r²SCAN+rVV10 predicts that TlInGe2Cl8 [P-1, No. 2] has a calculated bandgap of 3.26 eV.
r2SCAN meta-GGA gives NbPd14In intermetallic [P4/mmm, No. 123] a calculated bandgap of 0.00 eV.
SCAN predicts that silver pyrosilicate [P2/c, No. 13] (remark: doubtful: the cell may not be fully relaxed) has a calculated bandgap of 0.48 eV.
r²SCAN+rVV10 predicts that yttrium bismuth telluride (Y5Bi4Te) [I4/m, No. 87] has a calculated bandgap of 0.00 eV.
PBEsol+DMFT gives titanium nitride [F-43m, No. 216] a calculated bandgap of 0.00 eV. In the lab, TiN (phase not stated) shows a band gap of 0 eV (metallic, no gap).
HSE06 hybrid DFT gives barium lanthanum copper oxide (BaLaCu2O4) [Pmma, No. 51] a calculated bandgap of 1.56 eV.
HSE06 hybrid DFT predicts that barium lead telluride (BaPbTe2) [R-3m, No. 166] has a calculated bandgap of 2.23 eV.
r2SCAN meta-GGA gives SrZnSn(PO4)2 [P-1, No. 2] a calculated bandgap of 3.85 eV.
r²SCAN+rVV10 gives CsTlPuTe3 [P21/m] a calculated bandgap of 0.00 eV.
HSE03 predicts that a (100)-oriented surface of silver cadmium aluminum sulfide (AgCd2AlS4) [I-42m, No. 121] (t_film = 11.5 Å) has a calculated bandgap of 2.04 eV.
r2SCAN meta-GGA gives PdIn4 intermetallic [P4/mmm, No. 123] a calculated bandgap of 0.00 eV.
HSE06 hybrid DFT predicts that Ba3Sc2O5S [P4/mmm, No. 123] has a calculated bandgap of 3.83 eV.
DFT (PBEsol) predicts that spinel zinc thiochromite has a calculated bandgap of 0.52 eV.
HSE06 hybrid DFT gives Li2BaThBr8 [P2/m] a calculated bandgap of 4.66 eV.
HSE06 hybrid DFT predicts that strontium calcium tin nitride (Sr6CaSn3N2) [Cmmm, No. 65] has a calculated bandgap of 0.00 eV.
HSE06 hybrid DFT predicts that cesium mercury iodide (Cs2HgI) [Cmcm, No. 63] has a calculated bandgap of 0.00 eV.
SCAN gives titanium tungsten molybdenum sulfide (Ti2WMoS8) [Pmm2, No. 25] a calculated bandgap of 0.00 eV.
r²SCAN+U+rVV10 predicts that Ti2IBr2Cl [Pmn2_1, No. 31] has a calculated bandgap of 2.06 eV.
DD-r²SCANH with spin-orbit coupling predicts that silver selenide [P4/nmm, No. 129] has a calculated bandgap of 1.97 eV. When Ag2Se (P212121) is measured, the band gap is 0.08 eV (293 K).
r2SCAN meta-GGA predicts that 18R-zinc sulfide has a calculated bandgap of 2.73 eV. In the lab, ZnS (phase not stated) shows a band gap of 3.54 eV (bulk).
HSE06+D3(BJ) predicts that Pt4S2Se5Te [P3m1, No. 156] ((0001)-plane biaxial strain: +1.5%, cell clamped out of plane) (remark: doubtful: it relaxed to a cell whose proportions differ from the given one's by over 8%) has a calculated bandgap of 0.00 eV.
HSE06 hybrid DFT predicts that cesium zinc antimonide (CsZnSb) [P6_3/mmc, No. 194] has a calculated bandgap of 1.15 eV.
PBEsol+SOC gives YGaSe2 [Pm] (on the lattice of LaGaSe2) a calculated bandgap of 0.51 eV.
HSE06 hybrid DFT gives alpha-NiMoO4 [C2/m] (+0.8% biaxial strain in the (100) plane) a calculated bandgap of 4.19 eV. In experiments on unstrained NiMoO4 (C2/m), the optical gap is 2.81 eV (powder, UV-Vis diffuse reflectance).
DFT-LDA predicts that InAl3P2Sb2 [R3m, No. 160] has a calculated bandgap of 0.36 eV.
HSEsol gives Na8Mg9Al6SiP16 [P1, No. 1] a calculated bandgap of 2.37 eV.
HSEsol+SOC gives rutile iridium oxide (ε_[001] = -1.5%, uniaxial) a calculated bandgap of 0.00 eV. Measurements on unstrained IrO2 (rutile, P42/mnm) find a band gap of 0 eV (metallic, no gap).
HSE06 hybrid DFT gives HfCuZn [P-6m2] a calculated bandgap of 0.00 eV.
PBEsol+SOC predicts that HfZrS3Se [Cm] has a calculated bandgap of 0.63 eV.
r2SCAN meta-GGA gives TiMnCoRh intermetallic [F-43m, No. 216] a calculated bandgap of 0.00 eV.
PBEsol+DMFT predicts that orthorhombic copper germanate (strained +3% in shear between [001] and [100]) has a calculated bandgap of 3.41 eV. Measurements on unstrained CuGeO3 (Pmma) find an optical gap of 3.5 eV (roughly, at an unstated temperature, from the absorption edge).
HSE06 hybrid DFT gives BaSr3Ge2 [Pmc21] a calculated bandgap of 0.52 eV.